Measured properties

formula & method & volume of the unit cell \\
\hline
LaSe (NaCl type, Fm-3m, Z = 4) & experiment & 223.2 Å³, or 27.90 Å³ per atom \\
MnSiFe2 (Fm-3m, 16 atoms per cell, experiment) & experiment & 182.4 Å³, or 11.40 Å³ per atom \\